Computed values

* orthorhombic Mo1 N5 Ta2 in Immm, orthorhombic: r2SCAN formation energy -0.8 eV per atom
* monoclinic Ni6 Sn6 Ta5 in Cm, monoclinic: r2SCAN density 10.50 g/cm³, energy above competing phases 11 meV/atom, cohesive energy 5.36 eV/atom, states at Fermi level 0.29 per eV per atom
* (YₓSc₁₋ₓ)₂Si₂O₇ (x = 0.9) in C2/m, monoclinic, configurationally random alloy: r2SCAN mixing energy 2.5 meV/atom, interaction parameter 0.152 eV per shared site, density 3.96 g/cm³, volume above Vegard's law -0.1 %
* orthorhombic Ga1 Hf3 N1 in Cmcm, orthorhombic: r2SCAN elastic constant (C44) 96.6 GPa, elastic constant (C55) 130 GPa, elastic constant (C66) 149 GPa
* Pnma LaInO3(100) on Fd-3m Co3O4(110): r2SCAN+rVV10 with HSE06 band edges valence offset (film less substrate) -1.17 eV, conduction offset (film less substrate) -0.03 eV
* quartz (silica) in P3₂21, trigonal: r2SCAN density 2.63 g/cm³, energy above competing phases -390 meV/atom, cohesive energy 6.47 eV/atom; vs experiment: density = 2.65 g/cm³ (β-quartz (low-temperature form, trigonal), 293 K), cohesive energy = 6.41 eV per atom (α-quartz)
* double perovskite barium manganese tungstate in Fm3̄m, cubic, temperature: 300, mass of: O, mass: 8.0: Boltzmann equation in r2SCAN+U, with O's mass set to 8 (remark: without scattering by spins) lattice thermal conductivity along b at 300 K by the Boltzmann equation in r2SCAN+U, with one element's mass changed 4.72 W/(m K), lattice thermal conductivity along c at 300 K by the Boltzmann equation in r2SCAN+U, with one element's mass changed 4.72 W/(m K)
* La2Ga3Al3 in P-6m2: r2SCAN resistivity times mean free path along worst axis 41.0 ×10⁻¹⁶ Ω m²
* tetragonal As2 Cu1 Zr1 in P4/nmm, tetragonal: r2SCAN electrons per atom (filled shells, Zr 4d) 3.1, band centre from the Fermi level (filled shells, Zr 4d) -3.50 eV, electrons per atom (filled shells, Cu 3d) 9.7, band centre from the Fermi level (filled shells, Cu 3d) -3.80 eV, electrons per atom (filled shells, As 4s) 1.6, band centre from the Fermi level (filled shells, As 4s) -12.07 eV
* triclinic O4 Pb1 Pt2(001) slab in P1̄, triclinic, Pt-terminated, with Pb beneath: r2SCAN work function 4.1 eV
* a-SiO₂/largely crystalline HfO₂ with a layer of (Li,Ta)Ox, Li:Ta = 50:50: r2SCAN with HSE06's opening (remark: a learned potential made the glass) calculated slab gap 4.756 eV
* CsGaTe2 in I-42d: r2SCAN volume 40 Å³ per atom; vs experiment: CsGaTe2 (C2/c): volume = 38.40 Å³/atom (diffraction)